zinc-blende aluminium nitride was studied in DFT-r2SCAN, where its B0 equals 210 GPa. When AlN (P63mc) is measured, the bulk modulus is 201 GPa.

BiRuO4 [C2/c] was studied in DFT-r2SCAN, where its B0 equals 103 GPa.

Within DFT-r2SCAN, OsNi6Cu [P4/mmm] is found to have a B0 of 241 GPa.

Within MACE-MPA-0 (machine-learned potential), HfTa3Pt8 [Immm] is found to have a B0 of 240 GPa.

Within DFT-PBEsol, Ti6Al2N [Fm-3m] is found to have a B0 of 144 GPa.

Li3CaMnN3 [R-3] was studied in DFT-r2SCAN, where its B0 equals 94 GPa.

SrLaIn [P63/mmc] was studied in DFT-r2SCAN, where its B0 equals 35 GPa.

NaMg2Si4As7 [P21] was studied in DFT (LDA), where its B0 equals 59 GPa.

Ag3InGa2Se6 [I-4] was studied in r2SCAN+rVV10, where its B0 equals 57 GPa.

Within r2SCAN+U, Cu3TaO4 [I23] is found to have a B0 of 80 GPa.

SrCa2Pd [Cmcm] was studied in DFT-r2SCAN, where its B0 equals 24 GPa.

Within DFT-r2SCAN, U3Fe2Si7 [Cmmm] is found to have a B0 of 128 GPa.

ScPd6Cu5 [Cmmm] was studied in DFT-r2SCAN, where its B0 equals 164 GPa.

Y4AsTe2S [P2/m] was studied in r2SCAN+rVV10, where its B0 equals 78 GPa.

ScNbCo2Bi2 [Pmn21] was studied in DFT-r2SCAN, where its B0 equals 125 GPa.

Within DFT-r2SCAN, indium orthovanadate [Pnc2] is found to have a B0 of 145 GPa. When InVO4 (Cmcm) is measured, the bulk modulus is 69 GPa (powder, synchrotron X-ray diffraction in a diamond-anvil cell).